r2SCAN meta-GGA predicts that WRh2Cu (space group I4/mmm) has a ΔH_f of -0.16 eV per atom. r²SCAN+rVV10 with HSE06 band edges gives F on the Se site in BeCd4Se5 (space group I-4) (at (x, y, z) = (0.09, 0.82, 0.78), Wyckoff 8g) a full width at half maximum of the emission band at 300 K for hole capture at charge -1 of 0.40 eV. HSE06 hybrid DFT gives BaGaO7YZn3 (space group P63mc) a theoretical VBM–CBM gap of 4.02 eV. r²SCAN+U gives Rb4CeAc3O8 (space group R-3m) a shortest Ce–O distance of 2.47 Å, a shortest Ac–O distance of 2.53 Å and a shortest Rb–O distance of 3.01 Å. r2SCAN meta-GGA gives Ac2AsO2 (space group P-1) a ΔH_f of -2.87 eV per atom. r²SCAN+U+rVV10 gives C10H16CoO10 (space group P-1) an electric field gradient V_zz at Co of 10.8 ×10²¹ V/m², a cobalt electric field gradient (EFG) asymmetry parameter of 0.49, a magnitude of C_Q(Co) of 109 MHz and a position of the highest-frequency peak in the cobalt NQR spectrum of 22.8 MHz. r²SCAN and r²SCAN+rVV10 predicts that Sn2P2Se6 (space group Pc) has a highest polar longitudinal optical phonon frequency of 470 1/cm. r²SCAN+U gives MgTi2O4 (space group P1) a hole effective mass along c of 3.5 m_0. HSE06 hybrid DFT gives a Ge2MgSr3(010) slab (space group Ibam) (top layer Sr, then Ge, from the bulk band edges) a surface ionization energy of 2.62 eV. r²SCAN+rVV10 predicts that AgCs2S4Ta (space group Fddd) has an E_above_hull of 0.0 meV atom⁻¹, a cohesive energy of 4.43 eV per atom, a theoretical density of 4.46 g/cm3 and an E_form (SOC) of -1.253 eV per atom. r²SCAN+rVV10 predicts that Al2As4GaTl (space group I-42m) has a theoretical density of 5.38 g/cm3, an E_hull (compound itself excluded from the hull) of 40 meV atom⁻¹ and a cohesive energy of 3.52 eV per atom. Experimentally, CuInSSe (alloy, I-42d) has a band gap of 1.2 eV. SCAN+rVV10 predicts that CuInSSe (space group I212121) (remark: doubtful: the gap is so narrow that the bands may be crossed or inverted) has a theoretical E_g^dir of 0.137 eV. When unstrained AgO3Ta (R3c) is measured, the volume is 12.10 Å³/atom (diffraction). DFT (PBEsol) gives AgO3Ta (space group C2/m) ((010) biaxial strain, ε = +0.8%) a V/N of 14.5 Å³/atom. r2SCAN meta-GGA gives BaSrSi (space group Pnma) (at 300 K) a cubic-to-harmonic force ratio in percent at classical thermal displacements of 20, a four-phonon share of heat-carrying phonon scattering in per cent of 7 and a percentage contribution of tunneling to thermal conductivity of 11. r2SCAN meta-GGA predicts that LaCuZn2Ga (space group Imm2) has a worst-axis ρ_0λ of 18.8 ×10⁻¹⁶ Ω m². r2SCAN meta-GGA gives Cd2La2O2PSb (space group P4mm) an E_above_hull of 14 meV atom⁻¹, a cohesive energy of 4.64 eV per atom, a theoretical density of 6.63 g/cm3 and an E_form (SOC) of -1.944 eV per atom. BLYP predicts that Cl6HgKTl (space group P312) has an electron effective mass of 0.70 m_0. r²SCAN+U+rVV10 gives NiO2 (space group R-3m) an avg. Bader vol. (Ni) of 6.7 Å^3 and an avg. Bader vol. (O) of 12.6 Å^3. r2SCAN meta-GGA predicts that ZnGaAl5 (space group P4/mmm) has an interband ε_2 at 3 eV of 10 and an interband ε_2 at 5 eV of 1.8. DFT (PBEsol) gives a neutral O monovacancy (next to 1 Sb and 2 Y) in BiO8SbY2 (space group Cmmm) (24-atom supercell) an average outward displacement of the defect's nearest neighbors of 0.110 Å and a largest displacement of a host atom of 0.657 Å. r2SCAN meta-GGA gives Al5Sr2Zn3 (space group Ibam) an elastic modulus c11 of 99.1 GPa, an elastic modulus c12 of 45.7 GPa, an elastic modulus c13 of 46.3 GPa, an elastic modulus c22 of 105 GPa, an elastic modulus c23 of 26.5 GPa and an elastic modulus c33 of 106 GPa. r²SCAN+U predicts that As2FeInO8 (space group I-4m2) has an energy separation to the next valence band of the same spin of 0.04 eV. DFT (PBEsol) predicts that CaS2Sc (space group P63/mmc) (remark: without LO-TO splitting) has a highest optical phonon frequency at Γ of 314 1/cm. r2SCAN meta-GGA predicts that Sr2B5O9(OH)·H2O (space group P1) has a strongest IR peak position of 1901 1/cm, an IR intensity of the most intense mode of 1864 km/mol, a total infrared intensity of 19609 km/mol and a highest polar longitudinal optical phonon frequency of 3803 1/cm.